First-principles data

With r²SCAN+rVV10, we obtain for ordered KSn0.5Ge0.5Sb (space group R3m, No. 160) a net magnetic moment μ of 0.00 μB/atom. Calculations on rock salt NaBr (space group Fm-3m, No. 225) (-1% biaxial strain in the (110) plane) with PET-MAD-S 1.6 (machine-learned potential) yield a strain energy per atom of 0.750 meV/atom and a direction-averaged in-plane stress σip (positive for tension) of -0.458 GPa. With DFT-r2SCAN, we obtain for WLiO2 (space group P-1, No. 2) a mass density of 9.96 g cm⁻³, an energy above the convex hull of competing phases of 164 meV/atom and a cohesive energy per atom of 5.76 eV atom⁻¹. With DFT-r2SCAN, we obtain for a (001) slab of Pt2LuBa (space group P2_1/m, No. 11) an electron work function of 2.28 eV. With DFT-r2SCAN, we obtain for Sn4ZnRu (space group I4/mcm, No. 140) a net magnetic moment μ of 0.00 μB/atom. With WC, we obtain for wurtzite GeC (space group P63mc) (at 1.5 GPa) a hole eff. mass (directional harmonic avg.) of 0.458 m_e. Calculations on CsRb3H4 (space group Pm-3m) with DFT-r2SCAN yield a cell volume per atom of 28.3 A^3/atom. With PBEsol+DMFT at 600 K with J = 0.5 eV, we obtain for LaFeBr (space group P-3m1) (j: 0.5, double counting: following, kelvin: 600) a percentage of magnetic-ion-derived states at the poorer edge of the DMFT gap Eg, reported as 0 if Eg is zero or set by a wide band of 0.0 %. Calculations on MoF3 (space group R32, No. 155) with r²SCAN+U yield an energy difference ΔE = E(AFM) − E(FM) with both states in the same structure of -42.6 meV per magnetic atom, a change in ferromagnetic stabilization energy per 1% increase in volume of 1.05 meV per magnetic atom, a relative volume excess of the ferromagnetic state over the antiparallel spin state of 1.06 %, a ratio of local moment magnitudes in the ferromagnetic state to those in the antiferromagnetic state of 1.01, a relative decrease in the AFM stabilization energy for a 1% volume expansion of 2.5 % and an energy difference EFM − E_AFM at the same geometry of 43 meV per magnetic atom. Calculations on Heusler InNi2Mg with DFT-PBEsol yield a cell volume per atom of 14.2 A^3/atom. With r²SCAN, of the electrons alone, at long wavelengths, we obtain for TiLi2P2 (space group I-42d, No. 122) a refractive index anisotropy (Δn) of 0.185 and a RI of 3.177. Calculations on PbMoO4 (space group P4/nbm) with the Bethe-Salpeter equation (on r²SCAN's bands) yield a lowest singlet exciton binding energy from the Bethe–Salpeter equation of 0.296 eV, a first bright exciton energy above S1 of 0.000 meV and a lowest bright exciton oscillator strength for optimally polarised light of 4.0 per nm³. With PBE+D3(BJ), we obtain for SeBr4 (space group P2_12_12_1, No. 19) a mass density of 4.296 g cm⁻³, a nearest-neighbor distance averaged over all atoms of 2.475 Å, a length of lattice vector a of 6.696 Å, a length of lattice vector b of 7.431 Å, a unit-cell edge length c of 12.39 Å and a first-shell ⟨d⟩ at the Br site of 2.506 Å. Experimentally, SeBr4 (phase not stated) has a density of 4.029 g/cm³. With r²SCAN+rVV10, we obtain for CrRb3I5F (space group Pm, No. 6) an E_form of -1.53 eV atom⁻¹. Calculations on fluorite-type Al2Pt with AM05 yield a cell volume per atom of 17.2 A^3/atom. When it is measured, the volume is 17.20 Å³/atom (diffraction). With DFT-r2SCAN, we obtain for Cs3LuCl6 (space group I4/m) a net magnetic moment μ of 0.00 μB/atom. With DFT (LDA), we obtain for zinc-blende ZnSe (space group F-43m) a calculated Eg (direct) of 1.236 eV. Experiment gives it a band gap of 2.82 eV. With vdW-DF3-opt2, we obtain for SbTe2 (space group P-3m1) an E_form of -0.04 eV atom⁻¹. With DFT-r2SCAN, we obtain for Mo2CH (space group P6_3/mmc, No. 194) a cell volume per atom of 9.6 A^3/atom. Calculations on CuTe (space group F-43m) (compare: structure) with RPBE yield a V_RPBE of 26.63 A^3/atom and an E_form (GGA-RPBE) of -0.029 eV atom⁻¹. In the lab, CuTe (Pmmn) shows a volume of 22.45 Å³/atom (diffraction) and a formation enthalpy of -23.5 kJ/mol, or -0.122 eV per atom (at 298 K, from the electromotive force of cells). Calculations on ZnFeMn2 (space group I-4m2, No. 119) with DFT-r2SCAN yield an E_form of 0.00 eV atom⁻¹. Calculations on chalcopyrite MnGeP2 with HSE06+D3 yield a cell volume per atom of 20.2 A^3/atom. Calculations on TlHCO2 (space group Cmcm, No. 63) with DFT-r2SCAN yield a net magnetic moment μ of 0.00 μB/atom. Calculations on SnMgO3 (space group C2/m, No. 12) with r²SCANh yield a calculated minimum vertical gap between the valence and conduction bands of 3.39 eV, a mass density of 5.23 g cm⁻³ and an energy above the convex hull of competing phases of 80 meV/atom.